DFT results

HSE06 predicts that neutral Te on the Se site (TeSe) in Hg3MgSe2Te2 in Cmm2, no. 35 (32-atom simulation cell, with respect to the elemental phases) (remark: doubtful: it includes the strain energy of another functional's geometry) has a formation energy of 0.23 eV. r2SCAN gives SnCs2Cl2At2 in I4/mmm, no. 139 a lattice constant a of 5.645 Å, a lattice constant c of 19.40 Å, a density of 4.702 g/cm³ and a mean distance to the nearest neighbour of 3.206 Å. r2SCAN predicts that GeSe2O6 in P21/c (+1% biaxial strain in the (100) plane) has a lowest optical phonon at the zone centre (negative if imaginary) of 76.68 cm⁻¹, a mean electronic relative permittivity of 3.296 and a long-wavelength refractive index (mean over directions) of 1.815. LDA gives B4 MgSe (-2.25% uniaxial deformation along [1-100], cell otherwise fixed) a theoretical smallest direct gap of 2.521 eV. Experimentally, unstrained MgSe (zinc blende, F-43m) has a band gap of 4.05 eV (300 K). r2SCAN predicts that CeSi2O6 in P-31m, no. 162 has a density of 5.19 g/cm³, an energy above competing phases of 112 meV/atom and a cohesive energy of 6.51 eV/atom. r2SCAN predicts that La8AgZn2 in C2/m has an interband ε2 (3 eV) of 8.2 and an interband ε2 (5 eV) of 4.1. an optimally tuned hybrid with spin-orbit coupling gives ScAgO2 in R-3m, no. 166 a theoretical band gap of 3.89 eV. Experimentally, it has an optical gap of 3.8 eV (powder, diffuse reflectance). HSE06 predicts that the (210) face of barite-type BaSeO4 (terminated by O over O and 2 O, from the bulk band edges) has a surface ionization energy of 8.98 eV. HSE06 with spin–orbit coupling predicts that electron transport in TaGaO4 in C2/m, no. 12 has a highest power factor over relaxation time (300 K) of 14 ×10¹⁰ W/(m K² s), a highest power factor over relaxation time (600 K) of 30 ×10¹⁰ W/(m K² s) and a highest power factor over relaxation time (900 K) of 39 ×10¹⁰ W/(m K² s). r2SCAN gives Sn5Pr3 in Cmcm, no. 63 a reflectance (450 nm) of 55 %, a reflectance (550 nm) of 55 %, a reflectance (633 nm) of 56 % and a reflectance (650 nm) of 56 %. r2SCAN gives Hf4PdAu in P4/mmm a states at Fermi level with spin-orbit coupling of 0.63 per eV per atom. PBEsol gives alpha-Fe (-1.6% [111] uniaxial strain) an orbital moment of the most magnetic element of 0.043 μB, an energy relative to the unstrained cell of 3.308 meV/atom and a uniaxial stress, positive in tension of -6.129 GPa.